DFT results

* SrMg₂As₂ [P-3m1, #164]: DFT (r2SCAN) shear modulus 40 GPa, Young's modulus 95 GPa
* Ba₅In₄Bi₅ [P4nc, #104]: r²SCAN+rVV10 shear modulus 14 GPa, Young's modulus 36 GPa
* Dy₂AuAl₆Si₄ [R-3m, #166]: DFT (r2SCAN) shear modulus 52.4 GPa, Young's modulus 132 GPa, Poisson ratio 0.26, density 5.21 g/cm³, hydrostatic bulk modulus 91.3 GPa, universal anisotropy index 0.29
* TiNb₂SbTe₆ [Fmm2, #42]: DFT (r2SCAN) shear modulus 65 GPa, Young's modulus 157 GPa
* Ba₃Ga₂Sb₄ [C2/m, #12]: r²SCAN+rVV10 shear modulus 16.9 GPa, Young's modulus 43.8 GPa, Poisson ratio 0.29, density 5.58 g/cm³, hydrostatic bulk modulus 35.1 GPa, universal anisotropy index 0.57
* BaAl₄Se₇ [Pc, #7]: r²SCAN+rVV10 shear modulus 17.7 GPa, Young's modulus 45.5 GPa, Poisson ratio 0.29, density 4.22 g/cm³, hydrostatic bulk modulus 35.0 GPa, universal anisotropy index 0.88
* Rh₂SbTe₂ [P6₃/mmc, #194]: r²SCAN+rVV10 shear modulus 32.2 GPa, Young's modulus 84.4 GPa, Poisson ratio 0.31, density 8.76 g/cm³, hydrostatic bulk modulus 68.3 GPa, universal anisotropy index 0.52
* Sr₄Ga₂O₇ [P2₁/c, #14]: DFT (r2SCAN) shear modulus 39.2 GPa, Young's modulus 100 GPa, Poisson ratio 0.28, density 4.99 g/cm³, hydrostatic bulk modulus 73.4 GPa, universal anisotropy index 0.40
* Gd₄SiS₃ [I4/mmm, #139]: DFT (r2SCAN) shear modulus 56 GPa, Young's modulus 138 GPa
* Sr₂MgAg₃Sn₄ [P-4m2, #115]: DFT (r2SCAN) shear modulus 19.5 GPa, Young's modulus 52.2 GPa, Poisson ratio 0.34, density 6.40 g/cm³, hydrostatic bulk modulus 52.3 GPa, universal anisotropy index 0.42
* IrGaAl₄ [I4₁/amd, #141]: DFT (r2SCAN) shear modulus 51.8 GPa, Young's modulus 133 GPa, Poisson ratio 0.29, density 5.86 g/cm³, hydrostatic bulk modulus 104 GPa, universal anisotropy index 0.34
* Cd5TeS4 [P3m1]: r²SCAN+rVV10 shear modulus 14.9 GPa, Young's modulus 41.1 GPa, Poisson ratio 0.38, density 5.07 g/cm³, hydrostatic bulk modulus 57.1 GPa, universal anisotropy index 0.27
* Sc2Al [P63/mmc]: DFT (r2SCAN) shear modulus 51.5 GPa, Young's modulus 125 GPa, Poisson ratio 0.22, density 3.04 g/cm³, hydrostatic bulk modulus 73.4 GPa, universal anisotropy index 0.14
* Sc₃GaO [Pm-3m, #221]: r²SCAN+rVV10 shear modulus 76 GPa, Young's modulus 187 GPa
* Rh3PdGe4 [Pm]: DFT (r2SCAN) shear modulus 74.7 GPa, Young's modulus 195 GPa, Poisson ratio 0.30, density 9.53 g/cm³, hydrostatic bulk modulus 163 GPa, universal anisotropy index 0.55
* double perovskite Ca₂MnReO₆ [P2₁/c, #14]: r²SCAN+U shear modulus 65.6 GPa, Young's modulus 170 GPa, Poisson ratio 0.30, density 5.83 g/cm³, hydrostatic bulk modulus 141 GPa, universal anisotropy index 0.12
* Mg8InGa2 [P-1]: DFT (r2SCAN) shear modulus 20.3 GPa, Young's modulus 52.9 GPa, Poisson ratio 0.31, density 3.22 g/cm³, hydrostatic bulk modulus 45.6 GPa, universal anisotropy index 0.07
* Mn₃SnGe₂ [P6/mmm, #191]: DFT (r2SCAN) shear modulus 54 GPa
* Fe₂O₃ [C2/m, #12]: r²SCAN+U shear modulus 61 GPa, Young's modulus 162 GPa [expt.: Fe2O3 (R-3c): Young's modulus = 228 GPa (298 K); Fe2O3 (hematite, R-3c): shear modulus = 91 GPa (298 K)]
* W₂Co₃Ni₃ [R32, #155]: DFT (r2SCAN) shear modulus 69.1 GPa, Young's modulus 189 GPa, Poisson ratio 0.37, density 12.8 g/cm³, hydrostatic bulk modulus 244 GPa, universal anisotropy index 2.1
* ordered Ta₀.₅Nb₀.₅Cr₂ [F-43m, #216]: DFT (r2SCAN) shear modulus 74.2 GPa, Young's modulus 203 GPa, Poisson ratio 0.37, density 9.73 g/cm³, hydrostatic bulk modulus 252 GPa, universal anisotropy index 0.18
* Sc₂CoGa₂ [C2/m, #12]: DFT (r2SCAN) shear modulus 41.3 GPa, Young's modulus 108 GPa, Poisson ratio 0.31, density 5.51 g/cm³, hydrostatic bulk modulus 91.9 GPa, universal anisotropy index 2.4
* Sc₆Ag₂CO [Fm-3m, #225]: DFT (r2SCAN) shear modulus 55.5 GPa, Young's modulus 141 GPa, Poisson ratio 0.27, density 4.82 g/cm³, hydrostatic bulk modulus 104 GPa, universal anisotropy index 0.03
* Ba3InAs3 [Pnma]: r²SCAN+rVV10 shear modulus 20 GPa, Young's modulus 50 GPa
* Zr₃Ni₄Ge₂Si₂ [Immm, #71]: DFT (r2SCAN) shear modulus 110 GPa, Young's modulus 272 GPa, Poisson ratio 0.24, density 7.38 g/cm³, hydrostatic bulk modulus 173 GPa, universal anisotropy index 0.08
* DyRu3B2 [P6/mmm]: DFT (r2SCAN) shear modulus 112 GPa, Young's modulus 291 GPa, Poisson ratio 0.30, density 10.4 g/cm³, hydrostatic bulk modulus 239 GPa, universal anisotropy index 0.12
* YRuCu [Imma, #74]: DFT (r2SCAN) shear modulus 47.4 GPa, Young's modulus 128 GPa, Poisson ratio 0.35, density 8.27 g/cm³, hydrostatic bulk modulus 136 GPa, universal anisotropy index 0.64
* Ba₂Mg₃Ga [R-3m, #166]: DFT (r2SCAN) shear modulus 15.9 GPa, Young's modulus 39.8 GPa, Poisson ratio 0.25, density 3.72 g/cm³, hydrostatic bulk modulus 26.4 GPa, universal anisotropy index 0.04
* FeSb₃(PO₄)₆ [R3, #146]: r²SCAN+U shear modulus 49 GPa, Young's modulus 119 GPa
* Na₂Zn₂O₃ [P2₁/c, #14]: DFT (r2SCAN) shear modulus 34.0 GPa, Young's modulus 89.5 GPa, Poisson ratio 0.32, density 4.20 g/cm³, hydrostatic bulk modulus 81.2 GPa, universal anisotropy index 0.27
* MgSO₄ [Cmcm, #63]: DFT (r2SCAN) shear modulus 55.6 GPa, Young's modulus 134 GPa, Poisson ratio 0.21, density 3.02 g/cm³, hydrostatic bulk modulus 71.2 GPa, universal anisotropy index 0.41 [expt.: density = 2.93 g/cm³, bulk modulus = 64.11 GPa (neutron powder diffraction to 6.4 GPa at room temperature)]
* AgMgO₂ [Cmmm, #65]: DFT (r2SCAN) shear modulus 51.4 GPa, Young's modulus 137 GPa, Poisson ratio 0.33, density 5.77 g/cm³, hydrostatic bulk modulus 133 GPa, universal anisotropy index 3.4